First-principles data

HfFeRhIn (P-42m, #111) | HSE06 hybrid DFT | mean density of states in a window of roughly ±0.4 eV centred on EF 0.090 states/eV per atom
MnCoPt2 (P4/mmm) | r2SCAN meta-GGA | size of the spin moment per manganese atom with spin-orbit interaction included 3.93 Bohr magnetons | size of the spin moment per cobalt atom with spin-orbit interaction included 2.16 Bohr magnetons
ordered CdSn0.5Si0.5As2 (I-42m, #121) | r²SCAN+SOC (remark: The undoped crystal's own electrons and holes change the coefficient by 10 μV/K or more up to 10¹⁹ per cm³ at 300 K, up to 10²⁰ at 600 K and up to 10²⁰ at 900 K, and the second set's often at heavier doping and lower temperature too. Those values, of which some even have their sign reversed, hang on the gap, and on giving electrons and holes the same relaxation time. r2SCAN usually makes a gap too narrow) | intrinsic σ/τ at 300 K 1.2 ×10¹⁸ per Ω m s | intrinsic σ/τ at 600 K 4.5 ×10¹⁸ per Ω m s | intrinsic σ/τ at 900 K 9.1 ×10¹⁸ per Ω m s
ScZr2Fe9 (R-3m) | r2SCAN meta-GGA | mean Bader basin volume V_Bader of Sc 11.3 Å^3 | mean Bader basin volume V_Bader of Zr 14.5 Å^3 | mean Bader basin volume V_Bader of Fe 14.6 Å^3
LiNpO2(AsO4) (P-1, #2) | r²SCAN+U | distance to the convex hull 0.0 meV atom⁻¹ | ρ 5.36 g/cc
amorphous antimony-tellurium-sulfur (59 at.% Sb, 12 at.% Te and 29 at.% S) | r²SCAN+rVV10 (remark: a learned potential made the glass) | specific heat capacity in the harmonic approximation at 500 K 0.254 J/g·K | specific heat capacity in the harmonic approximation at 600 K 0.256 J/g·K
Y2Ti3Si4 (P21/c, #14) | r2SCAN meta-GGA | Curie temperature 74 K | magnetic transition temperature from mean-field theory (MFT) 90 K | paramagnetic Curie–Weiss temperature 90 K | spin-wave bandwidth 50 meV
cubic Laves phase EuIr2 | r2SCAN meta-GGA | absorptive part of the interband relative permittivity at 0.5 eV 71 | absorptive part of the interband relative permittivity at 0.75 eV 55 | absorptive part of the interband relative permittivity at 1 eV 54 | absorptive part of the interband relative permittivity at 1.25 eV 42 | absorptive part of the interband relative permittivity at 1.5 eV 51 | absorptive part of the interband relative permittivity at 2 eV 38
rock-salt CsH (Fm-3m) | PBE+D3 | B0 10 GPa; vs measured: bulk modulus = 8 GPa (powder, high-pressure X-ray diffraction)
Rb2TeSe2 (Cmc21, #36) | r²SCAN+rVV10 | electron effective mass m* 0.53 m0
KSr2PuO6 (P21/c, #14) | r2SCAN meta-GGA | distance to the convex hull 0.0 meV atom⁻¹ | atomization energy per atom 5.24 eV per atom | ρ 5.64 g/cc | formation enthalpy with spin-orbit coupling -2.831 eV per atom
VFeIrZn (F-43m, #216) | r2SCAN meta-GGA | mean atoms-in-molecules (AIM) charge on V 1.14 e | mean atoms-in-molecules (AIM) charge on Fe 0.13 e | mean atoms-in-molecules (AIM) charge on Ir -1.50 e | mean atoms-in-molecules (AIM) charge on Zn 0.23 e
HfTiPtS6 (P3m1, #156), arsenic substituting for sulfur (As_S) (site 6 of 6), 1 in 24 | HSE06+D3(BJ) (remark: doubtful) | total magnetic moment per cell 0.000 Bohr magnetons | largest local magnetic moment (spin contribution) 0.000 Bohr magnetons
TiRh (P4/mmm, #123) | MS2 | longitudinal sound velocity 5.85 km s⁻¹ | transverse sound velocity vt 2.69 km s⁻¹ | θD 368 K; vs measured: TiRh (phase not stated): Debye temperature = 383 K (calorimetric)
CaRu2SiGe (I4mm, #107), on the lattice of CaCo2SiGe | r2SCAN meta-GGA | mean density of states in a window of roughly ±0.2 eV centred on EF 0.625 states/eV per atom | directionally averaged bare plasma frequency 4.568 eV | basal-plane Drude plasma energy ħω_p 4.905 eV | c-axis Drude plasma frequency 3.803 eV | orientation-averaged ρλ product 10.26 10⁻¹⁶ Ω m² | product of resistivity and electron mean free path in the ab plane 9.273 10⁻¹⁶ Ω m²
Au3Sb2 (Ibam, #72), 121Sb Mössbauer parameters | r2SCAN meta-GGA | Sb isomer shift relative to InSb -2.05 mm/s | Sb quadrupole interaction eQV_zz 3.13 mm/s | Vzz(Sb) -7.13 ×10²¹ V/m² | ηQ(Sb) 0.20
LiSrPuSe3 (P21/m, #11) | r²SCAN+rVV10 shifted to the HSE06 gap | theoretical absorption onset energy minus bandgap 0.38 eV | direct-transition absorption onset at α = 10 × 10⁴ cm⁻¹ 3.26 eV | absorption coefficient at 589 nm from direct transitions 4.0 per μm | photovoltaic efficiency limit of a 0.5 μm film from direct optical transitions 19.5 %
Bi2MgTiO6 (bismuth magnesium titanate) (R3, #146) | r2SCAN meta-GGA | largest longitudinal piezoelectric stress constant 4.88 C/m2 | longitudinal piezoelectric d constant maximised over direction 96.3 pC/N | maximum shear piezoelectric charge constant 185 pC/N | hydrostatic charge coefficient dh (absolute value) 29.5 pC/N | maximum longitudinal g coefficient 112 mV m/N | maximum k_t² 36.6 %
NbWS2Se2 (P-3m1, #164) | LDA (VWN) | mean density of states in a window of roughly ±0.4 eV centred on EF 0.389 states/eV per atom
ordered In0.875Al0.125P (F-43m, #216) | r²SCAN and r²SCAN+rVV10 | static dielectric constant κ 12.0
RbScCr2O8 (P-3m1, #164) | r2SCAN meta-GGA (remark: has imaginary modes; without LO-TO splitting) | highest-frequency Γ mode without LO–TO splitting 1039 cm-1
ScZrFe (C2/m, #12) | r2SCAN meta-GGA | volume 19.8 Å³ per atom
Ba2TiIrO6 (Fm-3m, #225) | r2SCAN meta-GGA | Ba-5d N(EF) per eV per Ba atom 0.043 | Ti-3d N(EF) per eV per Ti atom 0.057 | Ir-5d N(EF) per eV per Ir atom 1.66 | O-2p N(EF) per eV per O atom 0.22
Nb5Ge3C (P63/mcm, #193) | r2SCAN meta-GGA | absorptive part of the interband relative permittivity at 0.5 eV 78 | absorptive part of the interband relative permittivity at 0.75 eV 55 | absorptive part of the interband relative permittivity at 1 eV 43 | absorptive part of the interband relative permittivity at 1.25 eV 35 | absorptive part of the interband relative permittivity at 1.5 eV 29 | absorptive part of the interband relative permittivity at 2 eV 23